At the r²SCAN+rVV10 level, La4SbTe2S in P2/m shows a colour CIELAB (L*) of 55, a colour CIELAB (a*) of -2, a colour CIELAB (b*) of -7 and a colour CIELAB (C*) of 7.
At the MACE-MPA-0 (machine-learned potential) level, AgPt₇ in R3̄m (at p = 7.5 GPa) shows a volume of 15.4 Å³ per atom.
According to r²SCAN, Na₃Cr₃SnS₈ in R3̄m has a band centre from the valence band top (filled shells, S 3p) of -2.30 eV.
According to r²SCAN, Cu₂ZnSnS₄ in I4̄2m has an electronic permittivity of 9.41, an ionic permittivity of 2.62, a refractive index of 3.07, a birefringence of 0.112, a reflectance below the gap of 0.258 and an electronic polarisability of 27.9 Å³ per formula unit. As measured, Cu2ZnSnS4 (I-4) has a refractive index of 2.715 (at 400 nm, 300 K, spectroscopic ellipsometry). As measured, Cu2ZnSnS4 (I-4) has an electronic permittivity of 7.2 (room-temperature ellipsometry).
According to r²SCAN, Y₃Au₂Al in P4/mmm has an elastic constant (C11) of 120 GPa, an elastic constant (C12) of 61.1 GPa, an elastic constant (C13) of 66.7 GPa, an elastic constant (C33) of 116 GPa, an elastic constant (C44) of 40.0 GPa and an elastic constant (C66) of 48.5 GPa.
According to SevenNet-l3i5 (machine-learned potential), HfNbV₂N₄ in P3m1 (remark: doubtful: it relaxed to a cell whose proportions differ from the given one's by over 8%) has a lowest optical phonon at the zone centre (negative if imaginary) of 65.73 cm⁻¹.
At the r²SCAN+rVV10 level, monoclinic Pb₂O₃(100) covered by tetragonal HgCdTe₂(100) [zincblende (110)] shows a work of separation of 0.32 J/m², a shortest distance across of 2.27 Å and an interface dipole of 0.79 eV.
According to GGA-PBEsol, NiPtSi₄ in P2₁2₁2 (same cell size and shape as NiPtGe₄) has a bulk modulus of 87 GPa.